Simulation summary

Compound; Space group; Functional; Result; experiment
magnesium metagermanate (MgGeO3); C2/m, monoclinic; PET-MAD-S 1.6 (machine-learned potential); cell volume per atom 11 Å^3/atom; MgGeO3 (C2/c): volume 10.88 Å³/atom (293 K, diffraction)
Zr2AsTe; P63/mmc; DFT-r2SCAN; "rigidity modulus 52.6 GPa; tensile modulus 135 GPa; transverse contraction ratio 0.28; crystallographic density D_x 7.03 g cm⁻³; bulk modulus −V(∂P/∂V) 101 GPa; elastic anisotropy index Aᵁ 0.68"; -
Rb4CePu3S8; R-3m; r2SCAN+rVV10; net magnetization 0.41 T; -
LiFe4(PO4)4; C2, monoclinic; r2SCAN+U; calculated electronic band gap 0.6 eV; -